{"formula": "SnSbSe3", "sg": "P21/m", "xc": "r2SCAN+rVV10", "mean atoms-in-molecules (AIM) basin volume for Sn [Å^3]": 20.2, "mean atoms-in-molecules (AIM) basin volume for Sb [Å^3]": 22.1, "mean atoms-in-molecules (AIM) basin volume for Se [Å^3]": 30.4}
{"formula": "intermetallic LaPtAuSn2", "sg": "P4/nmm", "xc": "r2SCAN meta-GGA", "real dielectric function ε1(633 nm)": 1.6, "dielectric loss factor ε″ at 633 nm wavelength": 17}
{"formula": "Cs2HgSiTe4", "sg": "I-42m", "xc": "r2SCANh", "high-frequency dielectric constant ε∞": 5.65, "frequency of the lowest Γ-point optical mode [cm⁻¹]": 27, "highest optical phonon frequency for q → 0 including the nonanalytic term [cm⁻¹]": 369}
{"formula": "ZnAs2 (zinc arsenide)", "sg": "I4122", "xc": "SCAN", "volume [Å3/atom]": 21.1, "measured": "ZnAs2 (P21/c): volume = 23.29 Å³/atom (diffraction)"}
{"formula": "Nd5O4(TeO3)2Cl3", "sg": "C2/m", "xc": "r2SCAN meta-GGA", "per-atom electron population of the occupied Cl(3p) states": 5.6, "occupied Cl 3p band center relative to the valence band maximum [eV]": -1.60, "per-atom electron population of the occupied O(2p) states": 4.9, "occupied O 2p band center relative to the valence band maximum [eV]": -1.97}
{"formula": "ZnCdSe (Zn content 18.75%)/Cd0.6875Mg0.3125S0.9375Te0.0625 interface (substrate: InP(001))", "xc": "HSE06 with spin–orbit coupling", "conduction-band offset (second layer minus the first layer) [eV]": 0.383, "valence-band offset (first layer minus the second layer) [eV]": 0.431, "calculated energy gap of the first layer [eV]": 1.46, "calculated energy gap of the second layer [eV]": 2.27}
{"formula": "HfFeAs (hafnium iron arsenide)", "sg": "P4/nmm", "xc": "r2SCAN meta-GGA", "largest on-site spin moment (sphere-integrated) [μ_B]": 2.70}
{"formula": "intermetallic Nb6VW2", "sg": "C2/m", "xc": "r2SCAN meta-GGA", "electric field gradient Vzz at V [×10²¹ V/m²]": -1.89, "EFG asymmetry parameter η at the V site": 0.31, "V NQCC (absolute value) [MHz]": 2.38, "highest pure quadrupole resonance frequency of vanadium [MHz]": 0.505, "electric field gradient Vzz at W [×10²¹ V/m²]": -2.85, "EFG asymmetry parameter η at the W site": 0.38}
{"formula": "intermetallic HfTa3Mn8", "sg": "P3m1", "xc": "r2SCAN meta-GGA", "Fermi-level density of states [per eV per atom]": 0.66}
{"formula": "CaAs2S4", "sg": "P1", "xc": "r2SCAN+rVV10 and r2SCAN", "remark": "signs depend on the cell's orientation", "piezoelectric charge coefficient d31 [pC/N]": 10.5, "piezoelectric charge coefficient d32 [pC/N]": -3.3, "piezoelectric charge coefficient d33 [pC/N]": 10.0, "piezoelectric charge coefficient d34 [pC/N]": 24.7, "piezoelectric charge coefficient d35 [pC/N]": -20.4, "piezoelectric charge coefficient d36 [pC/N]": -38.2}
{"formula": "zinc-blende GaN", "case": "(001) in-plane biaxial strain of -1.6%", "xc": "r2SCANh", "calculated smallest direct gap [eV]": 2.893, "measured": "unstrained GaN (cubic, F-43m): band gap = 3.3 eV"}
{"formula": "Pm-3m HoHg(110)/P63mc AlN(11-20) stack", "xc": "r2SCAN+rVV10", "remark": "this method failed a lab check: work of separation", "ideal work of separation (W_sep) [J/m²]": 1.62}
{"formula": "B11 AgTi", "sg": "P4/nmm", "xc": "DFT-LDA", "remark": "doubtful", "⟨vF⟩ [10⁵ m/s]": 2.297}
{"formula": "KNaAl2Si2", "sg": "P4mm", "xc": "HSE06 hybrid DFT", "calculated VBM–CBM gap [eV]": 0.00}
{"formula": "intermetallic Ca2IrRhZn4", "sg": "Amm2", "xc": "HSE06 hybrid DFT", "volume [Å3/atom]": 19.5}
{"formula": "PbNiPuO6 (lead nickel plutonium oxide)", "sg": "P-31c", "xc": "r2SCAN+U", "volume [Å3/atom]": 13.2}
{"formula": "Ba2YbSbO6", "sg": "Fm-3m", "xc": "r2SCAN meta-GGA", "bulk-to-shear modulus ratio": 1.70, "longitudinal wave speed cL [km/s]": 5.92, "speed of sound (transverse waves) [km/s]": 3.40, "mean sound speed [km/s]": 3.77, "Debye temperature [K]": 458, "minimum lattice thermal conductivity κ_min [W m-1 K-1]": 1.2}
{"formula": "BaP3", "sg": "C2/m", "xc": "PET-OMat-S (machine-learned potential)", "frequency of the lowest Γ-point optical mode (negative values denote imaginary frequencies) [cm⁻¹]": 65.82}
{"formula": "niocalite (Ca7NbSi4O17F)", "case": "(11-1) face, terminated by a half-occupied layer of O over Ca, from the bulk band edges", "xc": "HSE06 hybrid DFT", "conduction band minimum below the vacuum level [eV]": 1.45}
{"formula": "Y4PTeSe2", "sg": "P2/m", "xc": "r2SCAN+rVV10", "elastic stiffness constant C46 [GPa]": 25.0}
{"formula": "intermetallic Ba2SrZn3", "sg": "P4/mmm", "xc": "r2SCAN meta-GGA", "resistivity–mean free path product along the worst axis [×10⁻¹⁶ Ω m²]": 21.2}
{"formula": "chalcopyrite BeSnAs2", "case": "missing As atom", "xc": "r2SCAN with HSE06 band edges", "emission linewidth at 300 K for hole capture by the -1 charge state [eV]": 0.22}
{"formula": "NiAs-type CrTe", "sg": "P63/mmc", "xc": "GGA-PBEsol", "bulk resistivity at room temperature [μΩ-cm]": 34.0, "measured": "resistivity = 500 μΩ cm (B8_1 (NiAs type), 298 K)"}
{"formula": "ScIn(BO3)2", "sg": "R-3", "case": "Sc vacancy", "xc": "r2SCAN with HSE06 band edges", "zero-phonon energy for electron capture at a centre of charge -2 [eV]": 3.28, "relaxation energy for electron capture in charge state -2 [eV]": 1.25, "average vibrational quantum for electron capture by a centre of charge -2 [meV]": 92, "Huang–Rhys factor (lower bound) for electron capture in the -2 charge state": 13.6, "classical electron capture barrier for charge state -2 [eV]": 0.82, "emission maximum assuming radiative electron capture by a center of charge -2 [eV]": 2.03}
{"formula": "CaCuNiP2 (calcium copper nickel phosphide)", "sg": "I-4m2", "xc": "HSE12s+SOC", "volume [Å3/atom]": 14.7}
{"formula": "Nb2C (niobium carbide)", "sg": "P-3m1", "case": "(10-10) face, terminated by Nb over C", "xc": "r2SCAN meta-GGA", "change in distance of the outermost Nb atoms from the slab midplane on relaxation [Å]": -0.25}
{"formula": "U2Al3C4 (uranium aluminum carbide)", "sg": "P63/mmc", "xc": "r2SCAN meta-GGA", "average interband contribution to Im(ε) in the 800–2500 nm range": 14}
{"formula": "Zr–Si–Hf–Ti–O glass (12 at.% Zr, 11.7 at.% Si, 7.7 at.% Hf, 2 at.% Ti and 66.7 at.% O)", "xc": "r2SCAN+rVV10", "remark": "a learned potential made the glass", "specific heat capacity in the harmonic approximation at 100 K [J/g·K]": 0.171, "specific heat capacity in the harmonic approximation at 150 K [J/g·K]": 0.263, "specific heat capacity in the harmonic approximation at 200 K [J/g·K]": 0.337, "specific heat capacity in the harmonic approximation at 250 K [J/g·K]": 0.395, "specific heat capacity in the harmonic approximation at 300 K [J/g·K]": 0.439, "specific heat capacity in the harmonic approximation at 400 K [J/g·K]": 0.501}
{"formula": "intermetallic MgTiRhIn", "sg": "F-43m", "xc": "GGA-PBEsol", "frequency of the lowest Γ-point optical mode (negative values denote imaginary frequencies) [cm⁻¹]": 155.7, "extraordinary minus ordinary refractive index": 0.000}
{"formula": "Hf(SeO3)2", "sg": "P21/c", "case": "at 300 K", "xc": "r2SCAN meta-GGA", "lattice thermal conductivity (kL) [W m-1 K-1]": 1.2, "lattice contribution to thermal conductivity in the isotopically pure limit [W m-1 K-1]": 1.2, "lattice thermal conductivity including grain-boundary scattering (100 nm grains) [W m-1 K-1]": 1.1, "lattice thermal diffusivity αL [mm²/s]": 0.59, "CV [MJ/(m³ K)]": 2.00, "anharmonic linewidth/frequency (heat-capacity-weighted, %)": 4.5}
{"formula": "C2H3N3O4SZn", "sg": "P-1", "xc": "r2SCAN+rVV10", "hole effective mass along the a axis [m₀]": 7.2, "hole effective mass at 3° from the normal to the ac plane [m₀]": 45}
{"formula": "TaTe3 (tantalum telluride)", "sg": "P21/m", "xc": "r2SCAN+rVV10", "distance between nearest tellurium atoms [Å]": 2.78, "minimum Ta–Te interatomic distance [Å]": 2.82}